Calculated properties

With r2SCAN meta-GGA, we obtain for Ag1 Sb1 Se2 (space group C2/c, monoclinic) an electron mass (at 5° from a) of 0.096 m_e, an electron mass (along b) of 0.25 m_e and an electron mass (at 5° from the normal to the ab plane) of 1.4 m_e. Calculations on As2 Ca1 O8 Zr1 (space group I-4m2, tetragonal) with r²SCAN shifted to the HSE06 gap yield an onset of direct absorption at 1 per μm of 6.13 eV, a theoretical onset above band gap of 0.39 eV, an onset of direct absorption at 10 per μm of 6.43 eV, a direct absorption at 589 nm of 0.00 per μm and an efficiency of an ideal solar cell 0.5 μm thick by direct absorption of 0.0 %. Calculations on Ca2 Ge1 Mg1 N1 (space group P4/mmm, tetragonal) with SevenNet-l3i5 (machine-learned potential) yield a volume of 20.0 Å³/atom. With r2SCAN meta-GGA, we obtain for Al1 Ga3 (space group Cmmm, orthorhombic) a plasma frequency of 11.81 eV, a rms Fermi velocity of 15.7 ×10⁵ m/s, a resistivity times mean free path of 5.83 ×10⁻¹⁶ Ω m², a lowest plasma frequency of 11.49 eV, a highest plasma frequency of 12.31 eV and a resistivity times mean free path along best axis of 5.41 ×10⁻¹⁶ Ω m². Calculations on P interstitial migration in O3 Sc2 (space group Ia-3, cubic) (bixbyite, 1- charge state) with HSE06 hybrid DFT yield a migration barrier (in all three dimensions) of 1.22 eV. Calculations on La1 Pd2 Zr1 (space group P4/mmm, tetragonal) with r2SCAN meta-GGA yield an elastic constant (C11) of 140 GPa, an elastic constant (C12) of 79.2 GPa, an elastic constant (C13) of 75.4 GPa, an elastic constant (C33) of 151 GPa, an elastic constant (C44) of 16.1 GPa and an elastic constant (C66) of 39.4 GPa. With r2SCAN meta-GGA, we obtain for O5 Pa1 Tc1 (space group C2/c, monoclinic) a mean spins with what they induce (Tc) of 2 μB. With r2SCAN meta-GGA, we obtain for Au1 Ga1 Te2 (space group P1, triclinic) (remark: doubtful: it relaxed to a cell whose proportions differ from the given one's by over 8%) an elastic Debye temperature of 118.4 K. With r2SCAN meta-GGA, we obtain for Mg5 N5 V1 (space group Pbcm, orthorhombic) a formation energy of -1.03 eV/atom. With HSE06 hybrid DFT, we obtain for F5 O7 V6 (space group P1, triclinic) a theoretical least direct gap of 1.22 eV. Calculations on Ba1 Co2 O7 Sn2 (space group C2/m, monoclinic) with r²SCAN+U yield an elastic constant (C44) of 81.1 GPa, an elastic constant (C55) of 81.3 GPa, an elastic constant (C66) of 74.9 GPa, an elastic constant (C15) of -0.1 GPa, an elastic constant (C25) of 0.3 GPa and an elastic constant (C35) of -1.5 GPa. Calculations on As1 Cu1 Ga1 Pd4 (space group P4/mmm, tetragonal) with r2SCAN meta-GGA yield a mean Bader charge (Pd) of -0.23 e, a mean Bader charge (Cu) of 0.19 e, a mean Bader charge (Ga) of 0.64 e and a mean Bader charge (As) of 0.09 e. Calculations on Ta2C (space group Pnma) with r2SCAN meta-GGA yield a plasma frequency of 2.79 eV, a rms Fermi velocity of 4.87 ×10⁵ m/s, a resistivity times mean free path of 33.3 ×10⁻¹⁶ Ω m², a lowest plasma frequency of 2.46 eV, a highest plasma frequency of 3.19 eV and a resistivity times mean free path along best axis of 26.2 ×10⁻¹⁶ Ω m². Calculations on F5 K2 Na1 O1 Sn1 (space group I4mm, tetragonal) with HSE06+BSE yield a binding energy of the lowest direct exciton of 2.034 eV, an energy of the lowest bright exciton of 2.619 eV and a refractive index at 589 nm with excitons of 1.613. Calculations on Ga3 Sb3 Sc10 (space group P-62m, hexagonal) with r2SCAN meta-GGA yield an electrons per atom (filled shells, Sc 3d) of 1.8, a band centre from the Fermi level (filled shells, Sc 3d) of -1.49 eV, an electrons per atom (filled shells, Ga 4s) of 1.3, a band centre from the Fermi level (filled shells, Ga 4s) of -6.18 eV, an electrons per atom (filled shells, Ga 4p) of 2.9 and a band centre from the Fermi level (filled shells, Ga 4p) of -1.67 eV. With r²SCAN+rVV10, we obtain for a MgAl2S4/WSi2N4 heterobilayer a binding energy of 16.4 meV/Å², a spacing of 3.34 Å and an interface dipole of 0.0322 eV. Calculations on rhombohedral NiF3 (space group R-3c) with BLYP yield a lowest optical phonon at the zone centre (negative if imaginary) of -409.5 cm⁻¹. With r2SCAN meta-GGA, we obtain for CuInTi4Se8 (space group R3m) an energy above hull of 12 meV/atom, a cohesive energy of 4.36 eV/atom and a density of 5.34 g/cm³. With r²SCAN shifted to the HSE06 gap, we obtain for Ca3 N1 P1 (space group Pnma, orthorhombic) a theoretical onset above band gap of 0.13 eV, an onset of direct absorption at 10 per μm of 3.21 eV, a direct absorption at 589 nm of 0.13 per μm and an efficiency of an ideal solar cell 0.5 μm thick by direct absorption of 16.7 %. Calculations on Al1 Hf1 Ti1 (space group P63/mmc, hexagonal) with r2SCAN meta-GGA yield a bulk modulus of 120 GPa. Calculations on Au1 Pd2 Sc2 (space group C2/c, monoclinic) with r2SCAN meta-GGA yield a quadrupole coupling size (Pd) of 200 MHz and a highest NQR line (Pd) of 56.7 MHz. With r2SCAN meta-GGA, we obtain for La1 P4 Ru4 Y1 (space group P4/mmm, tetragonal) a vibrational free energy (50 K) of 42 meV/atom, a vibrational free energy (100 K) of 40 meV/atom, a vibrational free energy (200 K) of 25 meV/atom, a vibrational free energy (298 K) of 1 meV/atom, a vibrational free energy (600 K) of -113 meV/atom and a vibrational free energy (1000 K) of -322 meV/atom. Calculations on a sheet of MgI2 (space group P3m1) (2 layers) with evGW0@r²SCAN yield a theoretical smallest direct gap of 6.578 eV. With r2SCAN meta-GGA, we obtain for neptunium-237 Mössbauer spectra of K5 Np1 O6 (space group C2/m, monoclinic) an isomer shift against NpAl2 (Np) of -80 mm/s, a quadrupole coupling (Np) of -13.93 mm/s, a field gradient Vzz (Np) of -7.12 ×10²¹ V/m² and a field gradient's asymmetry (Np) of 0.88. With r²SCAN shifted to the HSE06 gap, we obtain for N3 Nb1 Sr3 (space group P63/m, hexagonal) a theoretical onset above band gap of 0.07 eV, an onset of direct absorption at 10 per μm of 1.52 eV, a direct absorption at 589 nm of 23 per μm and an efficiency of an ideal solar cell 0.5 μm thick by direct absorption of 30.3 %. With r²SCAN+rVV10, we obtain for the (110) surface of V2Te9 (space group C2/c) (ending in 2 Te over V, from the bulk band edges) a surface ionization energy of 5.08 eV. With r²SCAN+rVV10 shifted to the HSE06 gap, we obtain for Bi1 Br6 Cs2 Cu1 (space group Fm-3m, cubic) a refractive index at long wavelengths of 2.28, an electronic permittivity of 5.18, a refractive index at 589 nm of 2.54, an onset of direct absorption at 1 per μm of 2.83 eV, a theoretical onset above band gap of 1.22 eV and an onset of direct absorption at 10 per μm of 2.88 eV. With r2SCAN meta-GGA, we obtain for As1 O1 Pt1 Y1 (space group P4/nmm, tetragonal) a resistivity times mean free path along worst axis of 414 ×10⁻¹⁶ Ω m². With HSE06+D3, we obtain for russellite Bi2WO6 a formation energy of -1.67 eV/atom. Experimentally, Bi2WO6 (Pca21) has a formation enthalpy of -1441 kJ/mol (oxide-melt solution calorimetry). With DFT (PBEsol), we obtain for C6 Co1 Cs2 N6 Na1 (space group Fm-3m, cubic) (+3.6% biaxial strain in the (001) plane, other dimensions held) a theoretical band gap of 4.38 eV. With r²SCAN+rVV10, we obtain for the 121Sb Mössbauer spectrum of Sc6Bi2Sb3Te (space group C2/m) a mean isomer shift against InSb of 1.45 mm/s. With r2SCAN meta-GGA, we obtain for PdTa2O6 (space group P42/mnm) a formation energy of -2.41 eV/atom.